Crystal; Space group; System; Functional; Computed E_gap [eV]; lab value
SrCu2O3; Pmmn; -1.5% uniaxial strain along [001]; HSE; 0.00; -
WC-type MoP; -; biaxial ε∥ = -1.5%, (11-20) plane; LDA; 0.00; unstrained MoP (P-6m2): band gap 0 eV (a metal, no gap)